- tetragonal Cd3SnTe4 [I-42m], in the unit cell of Zn3SnTe4: DFT-HSE06 calculated minimum direct energy gap 1.676 eV
- vacancy-ordered double perovskite Rb2PtCl6 [Fm-3m], +1% biaxial strain in the (001) plane, other dimensions held: DFT-HSE06 calculated minimum direct energy gap 3.303 eV
- CdZnTe2 [Pmm2], +1% biaxial strain in the (001) plane: DFT (LDA) calculated minimum direct energy gap 0.910 eV
- MgZnSe2 [I-42d]: PBEsol0 calculated minimum direct energy gap 3.623 eV
- WMoS6 [P3m1]: sX-LDA (remark: doubtful: the gap is so narrow that the bands may be crossed or inverted) calculated minimum direct energy gap 0.137 eV
- cubic Ba6HfO8 [Fm-3m], P = 4 GPa: HSEsol calculated minimum direct energy gap 3.834 eV
- monoclinic AlB3N2P2 [Cm], 2D form, 1 layer thick: GW (G0W0@PBEsol) calculated minimum direct energy gap 3.915 eV
- 4H-SnS2 [P63mc], +2% uniaxial strain along [11-20], other dimensions held: HSE06+D3 calculated minimum direct energy gap 2.525 eV, median optical transition energy 6.675 eV, energy difference ΔE with respect to the unstrained lattice 3.529 meV/atom, σ_uniaxial (tensile > 0) 2.438 GPa; vs observed: unstrained SnS2 (CdI2 type, P-3m1): smallest direct gap = 2.88 eV (single crystal, forbidden direct transitions, optical absorption)
- tetragonal Na2SnBrI3 [I4mm], P = 6 GPa: r2SCANh calculated minimum direct energy gap 0.777 eV
- NaBiTi2O6 [P4mm]: DFT-r2SCAN calculated minimum direct energy gap 2.942 eV; vs observed: Bi0.5Na0.5TiO3 (rhombohedral perovskite, R3c): band gap = 3.3 eV
- monoclinic SrMg3PbN4 [Cm], +3% uniaxial deformation along [001]: TPSS calculated minimum direct energy gap 0.458 eV
- LiIrSe2 [R-3m], +3% biaxial strain in the (11-20) plane: DFT (LDA) calculated minimum direct energy gap 0.740 eV